1. MgLa₂TiO₆ [C2/m, #12], uniaxial [001] strain of -1.2%: r2SCAN meta-GGA V/N 12.1 Å³/atom [experimental value: unstrained MgLa2TiO6 (P21/c): volume = 12.10 Å³/atom (diffraction)]
2. Y3Se2S2 [C2/m]: r2SCAN+rVV10 11 component of the elastic stiffness tensor in Voigt notation 95.8 GPa, 12 component of the elastic stiffness tensor in Voigt notation 40.6 GPa, 13 component of the elastic stiffness tensor in Voigt notation 36.6 GPa, 22 component of the elastic stiffness tensor in Voigt notation 127 GPa, 23 component of the elastic stiffness tensor in Voigt notation 21.1 GPa, 33 component of the elastic stiffness tensor in Voigt notation 125 GPa
3. cubic LiCl(100) deposited on orthorhombic CdP₂(010), fit 2: r2SCAN+rVV10 with HSE06 band edges valence band lineup (LiCl measured from CdP₂) -4.09 eV, conduction band lineup (LiCl measured from CdP₂) 1.68 eV
4. KCuHfS₃ [Cmcm, #63], positive charge carriers (holes): r2SCAN + spin-orbit coupling (remark: The undoped crystal's own electrons and holes change the coefficient by 10 μV/K or more up to 10¹⁸ per cm³ at 900 K, and the second set's often at heavier doping and lower temperature too. Those values hang on the gap, and on giving electrons and holes the same relaxation time. r2SCAN usually makes a gap too narrow. HSE06 gives these bands a gap of 1.64 eV) Seebeck coefficient at room temperature and a carrier concentration of 1e+18 cm⁻³ 534 μV/K, Seebeck coefficient at room temperature and a carrier concentration of 1e+19 cm⁻³ 336 μV/K, Seebeck coefficient at room temperature and a carrier concentration of 1e+20 cm⁻³ 148 μV/K, Seebeck coefficient at room temperature and a carrier concentration of 1e+21 cm⁻³ 26 μV/K
5. La₂Ru₂Ga [Cmce, #64]: r2SCAN meta-GGA lanthanum 5d occupation number per atom 2.1, occupied La 5d band center relative to the Fermi level -2.15 eV, lanthanum 4f occupation number per atom 0.2, occupied La 4f band center relative to the Fermi level -1.58 eV, ruthenium 4d occupation number per atom 7.4, occupied Ru 4d band center relative to the Fermi level -1.86 eV
6. Sc₆NiRu₂ [Fmmm, #69]: r2SCAN meta-GGA crystallographic density D_x 4.99 g/cm3
7. Cu₇Si [Fm3̄m, #225]: r2SCAN meta-GGA interband imaginary permittivity ε″ at 3 eV 9.2, interband imaginary permittivity ε″ at 5 eV 6.0
8. ordered Hf₀.₅Ti₀.₅Ni [P2₁/m, #11]: r2SCAN meta-GGA resistivity × MFP, worst axis 17.5 ×10⁻¹⁶ Ω m²
9. erbium monosilicate [P2₁/c, #14], temperature: 300 K: r2SCAN meta-GGA κ_L 2.8 W m-1 K-1, lattice thermal conductivity κ_l in the absence of isotopic disorder 2.8 W m-1 K-1, κ_L at 100 nm grain size 2.2 W m-1 K-1, lattice contribution to the thermal diffusivity 1.1 mm²/s, ρc_v 2.47 MJ/(m³ K), heat-capacity-weighted anharmonic phonon linewidth as a percentage of frequency 2.4 [experimental value: Er2SiO5 (C2/c): thermal conductivity = 1.3 W/(m K) (polycrystal, 295 K, hot disk)]
10. Tl(0001)/ML Sb₂Te₃ junction: r2SCAN+rVV10 energy per unit area to separate the interface into unrelaxed slabs 0.518 J/m^2, sheet-to-surface distance 3.00 Å, WF of the contact 3.63 eV
11. BaPt₄As₆ [C2/c, #15]: r2SCAN meta-GGA 11 component of the elastic stiffness tensor in Voigt notation 202 GPa, 12 component of the elastic stiffness tensor in Voigt notation 105 GPa, 13 component of the elastic stiffness tensor in Voigt notation 58.4 GPa, 22 component of the elastic stiffness tensor in Voigt notation 216 GPa, 23 component of the elastic stiffness tensor in Voigt notation 65.3 GPa, 33 component of the elastic stiffness tensor in Voigt notation 244 GPa
12. BaSrAuGeSi₂ [Fmmm, #69]: r2SCAN meta-GGA CIELAB lightness L* 71, CIELAB a* -2, CIE b* 0.00, chroma (C*_ab) 2